cubic lithium antimonide, -0.5% uniaxial deformation along [111]
functional: r2SCAN
theoretical Eg^dir: 3.170 eV
measured: Li3Sb (Fm-3m): smallest direct gap 3.1 eV (film, optical)

WMoS2Se2 (P3m1), -3.6% equibiaxial strain in (0001)
functional: PBE+D3(BJ)
theoretical Eg^dir: 0.650 eV
measured: WMoS2Se2 (alloy, P63/mmc): optical gap 1.74 eV (nanostructure, UV-Vis absorbance)

BaGaSnH (P3m1)
functional: LAK
theoretical Eg^dir: 0.436 eV

ZB indium(III) phosphide, +1% uniaxial deformation along [111]
functional: GW (G0W0@PBE)
theoretical Eg^dir: 1.127 eV
measured: unstrained InP (cubic (-43m), F-43m): band gap 1.35 eV